DFT results

## monoclinic Ga₂Ni₄Ca₃ (space group C2/m)
r2SCAN results
volume: 18.5 Å³ per atom

## C12H17N3O3 (space group P-1)
r2SCAN+rVV10 results
volume: 8.4 Å³ per atom

## monoclinic NbTa₂Te₆ (space group C2/m)
r2SCAN+rVV10 results
volume: 26.8 Å³ per atom

## monoclinic HgCdSeTe (space group Pm)
r2SCAN results
volume: 32.2 Å³ per atom

## cubic Ir₂Mg₂Ca₃SrO₁₂ (space group Pn3̄)
r2SCAN results
volume: 11.7 Å³ per atom

## tetragonal GaZn₂Sr₅ (space group I4/mcm)
r2SCAN results
volume: 35.5 Å³ per atom

## triclinic V₁₃BaO₁₈ (space group P1̄)
r2SCAN+U results
volume: 10.8 Å³ per atom
experiment: V13BaO18 (R-3): volume = 10.09 Å³/atom (diffraction)

## tetragonal SnMg₂GeP₄ (space group I4̄)
r2SCAN results
volume: 23.5 Å³ per atom